We ran r²SCAN on Ag1 F6 In1 Zn1 (#163) (at 300 K) and found that its lattice thermal conductivity is 1.3 W/(m K), its isotopically pure lattice thermal conductivity is 1.3 W/(m K), its lattice thermal conductivity in 100 nm grains is 1.2 W/(m K), its lattice thermal diffusivity is 0.53 mm²/s, its isochoric heat capacity is 2.49 MJ/(m³ K) and its heat capacity weighted anharmonic linewidth percent of frequency is 5.9.
When Ba2ScPt7As3 (I-4m2) is calculated with r²SCAN, the electrons per atom (filled shells, As 4s) is 1.7, the band centre from the Fermi level (filled shells, As 4s) is -11.66 eV, the electrons per atom (filled shells, As 4p) is 3.8 and the band centre from the Fermi level (filled shells, As 4p) is -4.00 eV.
When Co3 Mn1 Pt12 (#123) is calculated with r²SCAN, the states at the Fermi level is 0.82 per eV per atom.
When Mo2 O12 P2 Sr1 (#14) is calculated with r2SCAN shifted to the HSE06 gap, the onset of direct absorption at 1 per μm is 4.29 eV, the calculated onset above band gap is 0.10 eV, the onset of direct absorption at 10 per μm is 4.77 eV, the direct absorption at 589 nm is 0.00 per μm and the efficiency of an ideal solar cell 0.5 μm thick by direct absorption is 0.0 %.
When the CsCl-type NdCd(100)/rhombohedral MgCO$_3$(10-14) interface is calculated with r2SCAN+rVV10 (remark: this method failed a lab check: work of separation), the work of separation is 0.88 J/m².
We ran r2SCAN+rVV10 on Na1 Pa1 S3 (#148) and found that its energy above hull is 18 meV/atom, its cohesive energy is 5.16 eV/atom, its density is 4.48 g/cm³ and its formation energy with spin-orbit coupling is -1.727 eV/atom.
We ran r²SCAN on Zr4GeAs (P4/mcc) and found that its reflectance (450 nm) is 49 %, its reflectance (550 nm) is 51 %, its reflectance (633 nm) is 54 % and its reflectance (650 nm) is 55 %.
When Ir1 P1 Y1 (#189) is calculated with GGA-PBEsol (remark: doubtful), the phonon-limited resistivity at 300 K is 117.0 μΩ cm.
We ran HSE12 on Pd1 V1 (#51) (+1.5% uniaxial strain along [100], other dimensions held) and found that its density of states within about 0.2 eV of the Fermi level is 0.875 states/eV per atom, its mean Fermi velocity is 4.109 10⁵ m/s, its energy relative to the unstrained cell is 3.178 meV/atom and its uniaxial stress, positive in tension is 4.884 GPa.
We ran r2SCAN+rVV10 on C$_{17}$H$_{16}$Cl$_3$N$_3$O (#2) and found that its energy above hull is 343 meV/atom, its cohesive energy is 4.81 eV/atom and its density is 1.52 g/cm³.
When Ba6HgTe3I2 (C2/m) is calculated with r2SCAN+rVV10, the formation energy is -1.69 eV per atom.
When Sc8Co2Ag (Imm2) is calculated with r²SCAN, the elastic constant (C11) is 126 GPa, the elastic constant (C12) is 39.2 GPa, the elastic constant (C13) is 45.2 GPa, the elastic constant (C22) is 116 GPa, the elastic constant (C23) is 47.6 GPa and the elastic constant (C33) is 123 GPa.
We ran r2SCAN+D3(BJ)-ATM on lutetium stannate (Lu$_2$Sn$_2$O$_7$) (#12) and found that its hole mass (harmonic mean over directions) is 2.032 m_e.
We ran r2SCAN+U on Li2 O6 V3 (#1) and found that its magnetic moment is 0.00 μB per atom.
When a-Te$_{47}$S$_{34}$Ge$_{19}$ is calculated with r2SCAN+rVV10 (remark: a learned potential made the glass), the harmonic heat capacity (100 K) is 0.196 J/(g K), the harmonic heat capacity (150 K) is 0.233 J/(g K), the harmonic heat capacity (200 K) is 0.254 J/(g K), the harmonic heat capacity (250 K) is 0.266 J/(g K), the harmonic heat capacity (300 K) is 0.274 J/(g K) and the harmonic heat capacity (400 K) is 0.282 J/(g K).
We ran r2SCAN+U on cobalt metagermanate (CoGeO$_3$) (#148) and found that its largest spin moment within a sphere is 2.58 μB. When CoGeO3 (C2/c) is measured, the ordered moment is 4.39 μB (single crystal, for Co, 3 K, single-crystal neutron diffraction).
When Gd1 H1 O1 (#129) is calculated with HSE, the lowest optical phonon at the zone centre (negative if imaginary) is 107.0 cm⁻¹.
We ran r²SCAN on Al5 Sr2 Zn12 (#166) and found that its resistivity times mean free path along worst axis is 20.5 ×10⁻¹⁶ Ω m².
We ran r2SCAN+rVV10 on monolayer WS2 on Ru(11-20) and found that its unrelaxed work of separation is 1.701 J/m², its spacing is 2.146 Å, its work function of the contact is 4.446 eV and its change of vacuum level on adding the sheet is 0.226 eV.
We ran r²SCAN on La3Au4Al2 (C2/m) and found that its elastic constant (C46) is -17.4 GPa.
We ran r2SCAN+rVV10 on Bi1 Eu2 K2 Sb1 (#99) and found that its site moments (Eu) is 6.91 μB, its site moments (Bi) is -0.07 μB and its site moments (Sb) is -0.07 μB.
We ran HSE06 + SOC on p-type conduction in Ge1 Pd1 S1 (#29) and found that its highest power factor over relaxation time (with a coefficient of at least 100 microvolt per K, 300 K) is 10 ×10¹⁰ W/(m K² s).
We ran rev-vdW-DF2 on Be1 Cl1 H1 (#36) and found that its magnetic moment is 0.00 μB per atom.
We ran r2SCAN+U+rVV10 on Cl8 N1 W2 (#2) and found that its mean Bader basin volume (W) is 11.4 Å³, its mean Bader basin volume (N) is 15.0 Å³ and its mean Bader basin volume (Cl) is 28.8 Å³.
We ran r²SCAN on Ba2Mg3AgGe4 (P-4m2) and found that its resistivity times mean free path along worst axis is 51.8 ×10⁻¹⁶ Ω m².
We ran optB86b-vdW on α-strontium metatantalate and found that its calculated band gap is 3.36 eV. In the lab, it shows a band gap of 4.4 eV (powder, diffuse-reflection absorption spectroscopy).
We ran r2SCAN+rVV10 with HSE06 band edges on YOBr on MoSTe (remark: this method failed a lab check: barrier for holes) and found that its hole barrier from the lower sheet into the upper is 3.32 eV.
When a-Ta$_2$O$_5$-Bi$_2$O$_3$-Al$_2$O$_3$ (molar ratio 61:29:10) is calculated with r2SCAN+rVV10 (remark: a learned potential made the glass; this method failed its lab check; its conductivities tend to be low), the Allen-Feldman thermal conductivity (100 K) is 0.312 W/(m K), the Allen-Feldman thermal conductivity (150 K) is 0.423 W/(m K), the Allen-Feldman thermal conductivity (200 K) is 0.507 W/(m K), the Allen-Feldman thermal conductivity (250 K) is 0.569 W/(m K), the Allen-Feldman thermal conductivity (400 K) is 0.674 W/(m K) and the Allen-Feldman thermal conductivity (500 K) is 0.708 W/(m K).
We ran HSE on As5 Ga2 In3 (#160) and found that its calculated band gap is 0.42 eV.
We ran r2SCAN with HSE06 band edges on Va$_{\mathrm{Sr}}$ in As2 O6 Sr1 (#162) (remark: further charges may be stable) and found that its unpaired electrons (charge +4) is 0.00, its unpaired electrons (charge +3) is 1 and its unpaired electrons (charge -2) is 0.00.
We ran HSE on the (Mg$_{\mathrm{Ga}}$ + Mg$_{\mathrm{Ga}}$) complex in ZB gallium arsenide and found that its binding energy (positive if they attract) (Mg_Ga(-1) + Mg_Ga(-1) → Mg_Ga–Mg_Ga(-2)) is -0.28 eV.
When ZnSnSb2 (I-42d) (-3% uniaxial strain along [110], other dimensions held) is calculated with r²SCAN, the lowest optical phonon at the zone centre (negative if imaginary) is 45.26 cm⁻¹.